{"compound": "Mg2Si (magnesium silicide)", "space_group": "Fm-3m", "method": "SCAN", "lowest zone-centre optic mode frequency (negative when imaginary) [cm⁻¹]": 267.9}
{"compound": "Sr3PO4N", "space_group": "Fmm2", "method": "r2SCAN", "V/N [Å3/atom]": 14.3}
{"compound": "Hf2S3", "space_group": "C2/m", "method": "r2SCAN", "width of the hyperbolic energy window [eV]": 0.17, "chroma C*": 30, "L*": 66, "CIE a*": 12, "yellowness (b*)": 27, "lowest principal plasma energy [eV]": 3.39}
{"compound": "LaCeCl6", "space_group": "P-6", "method": "rSCAN", "highest spin magnetic moment among all atomic sites [μ_B]": 0.980}
{"compound": "ZrNb6", "space_group": "I4/mmm", "method": "PBEsol", "density ρ [g cm⁻³]": 8.49, "electronic density of states at the Fermi level N(EF) [per eV per atom]": 1.62}
{"compound": "La2Pd3Si5", "space_group": "Ibam", "method": "r2SCAN", "density ρ [g cm⁻³]": 6.77, "ΔE vs. competing phases [meV/atom]": -30, "atomization energy per atom [eV per atom]": 5.22, "electronic density of states at the Fermi level N(EF) [per eV per atom]": 0.26}
{"compound": "zinc-blende AlP", "space_group": "F-43m", "system": "at 1.5 GPa", "expt.": "AlP (F-43m) at ambient pressure: Debye temperature = 687 K (300 K)", "method": "PBEsol", "νH": 0.288, "polycrystalline longitudinal sound velocity [km s⁻¹]": 8.022, "transverse wave speed cT in a polycrystalline solid [km s⁻¹]": 4.380, "Debye temperature derived from elastic moduli [K]": 534.8}
{"compound": "CsLiTe", "space_group": "P4/nmm", "method": "r2SCANh", "ΔEf [eV per atom]": -1.29}
{"compound": "TiMoN2", "space_group": "P63/mmc", "method": "r2SCAN", "density ρ [g cm⁻³]": 7.33, "ΔE vs. competing phases [meV/atom]": 202, "atomization energy per atom [eV per atom]": 6.01, "electronic density of states at the Fermi level N(EF) [per eV per atom]": 0.69}
{"compound": "AlCu(11-20) surface", "space_group": "R-3m", "system": "8.3 Å thick", "method": "r2SCAN", "remark": "doubtful: it includes the strain energy of another functional's geometry", "specific surface energy [J m⁻²]": 1.30}
{"compound": "TaCoB2", "space_group": "Pnma", "method": "PBE", "calculated electronic band gap [eV]": 0.00}
{"compound": "Sr2TaMoO6", "space_group": "C2/m", "method": "r2SCAN", "density ρ [g cm⁻³]": 6.99, "ΔE vs. competing phases [meV/atom]": 9, "atomization energy per atom [eV per atom]": 6.40}
{"compound": "Ga3AlP4", "space_group": "I-42m", "system": "on the lattice of Ga3AlAs4", "method": "PBEsol+D3(BJ)", "remark": "doubtful", "me* [mₑ]": 0.10}
{"compound": "Nb4Co8Ga3Si", "space_group": "Pm-3m", "method": "r2SCAN", "V/N [Å3/atom]": 12.9}
{"compound": "NaTa3O7", "space_group": "I-4m2", "method": "r2SCAN+rVV10", "lowest principal plasma energy [eV]": 0.61, "flat-surface solar absorptance [%]": 48, "LSPR quality factor −ε′/ε″ (λ = 633 nm)": 0.10, "reflectance at 633 nm [%]": 42, "luminous transmittance in daylight (10 nm film) [%]": 68, "ΔR between polarizations at 633 nm [points]": 17}
{"compound": "CaPd2P2", "space_group": "I4/mmm", "expt.": "electron–phonon coupling constant = 0.46 (single crystal, by McMillan's formula)", "method": "linear response in PBEsol", "dimensionless e-ph coupling constant": 0.42}
{"compound": "TlSe-type thallium indium diselenide", "expt.": "band gap = 1.12 eV (thermal gap from electrical transport)", "method": "r2SCAN+rVV10", "calculated electronic band gap [eV]": 1.01}
{"compound": "LiAgIn2Se4", "space_group": "Pmn21", "method": "r2SCAN+rVV10", "density ρ [g cm⁻³]": 5.15, "ΔE vs. competing phases [meV/atom]": 5, "atomization energy per atom [eV per atom]": 3.37}
{"compound": "RbGdF4", "space_group": "P-6", "method": "PBE", "density ρ [g cm⁻³]": 5.60, "ΔE vs. competing phases [meV/atom]": 63, "atomization energy per atom [eV per atom]": 5.09}
{"compound": "HfWCN", "space_group": "P3m1", "method": "MACE-MPA-0 (machine-learned potential)", "lowest zone-centre optic mode frequency (negative when imaginary) [cm⁻¹]": 88.08}
{"compound": "L12 triiron aluminide", "expt.": "Fe3Al (Fm-3m): saturation magnetisation = 1.4 T; Fe3Al (bcc, CsCl superlattice): ordered moment = 2.14 μB (for Fe, Fe II site)", "method": "PBE", "largest atomic magnetic moment [μ_B]": 2.36, "Js [T]": 1.65, "Fermi-level spin polarization magnitude [%]": 39, "energy change from FM to the most stable non-FM ordering [meV per magnetic atom]": 120}
{"compound": "Br|Ge1Si1|Cl at −3% strain with 3.3×10¹² electrons per cm²", "method": "VASP (PBE, rigid bands)", "Stark shift of the band gap [meV]": 39, "VG [V]": 0.413, "CET [nm]": 1.57}
{"compound": "Tl6Si2O7", "space_group": "R-3", "method": "r2SCAN", "hole effective mass in the heaviest direction [mₑ]": 3.16, "vertical energy spacing from the valence band edge to the next band below [eV]": 0.24, "closest approach in energy of the next band to the lowest conduction band in the vicinity of the CBM [eV]": 0.58, "closest approach in energy of the top valence band to the next lower band around the VBM [eV]": 0.08}
{"compound": "FeCoB", "space_group": "Ima2", "method": "r2SCAN", "ΔEf [eV per atom]": -0.23}
{"compound": "RbAc2CuTeSe3", "space_group": "Cmcm", "method": "HSE06", "calculated smallest direct band-gap energy Eg,dir [eV]": 2.26}
{"compound": "BiSbTe3", "space_group": "C2/m", "system": "sheet, 1 layer", "method": "PBE+D3(BJ)", "cleavage energy [J m⁻²]": 0.46}
{"compound": "Na2LaTiO4", "space_group": "P2/c", "method": "r2SCAN", "magnetization M [μB/atom]": 0.00}
{"compound": "V4Ni5Sb5", "space_group": "I-4", "method": "r2SCAN", "V/N [Å3/atom]": 17.7}
{"compound": "rock-salt strontium selenide", "method": "PBE", "polycrystalline longitudinal sound velocity [km s⁻¹]": 4.179, "transverse wave speed cT in a polycrystalline solid [km s⁻¹]": 2.474, "Debye temperature derived from elastic moduli [K]": 259.2}
{"compound": "Ag2MoO3(TeO3)", "space_group": "R3", "method": "r2SCAN", "density ρ [g cm⁻³]": 6.26, "ΔE vs. competing phases [meV/atom]": 71, "atomization energy per atom [eV per atom]": 4.24}
{"compound": "AlAsO3", "space_group": "R-3", "method": "r2SCAN+rVV10", "ΔEf [eV per atom]": -2.34}
{"compound": "LiGaH4", "space_group": "I-42m", "method": "r2SCAN+rVV10", "V/N [Å3/atom]": 10.2}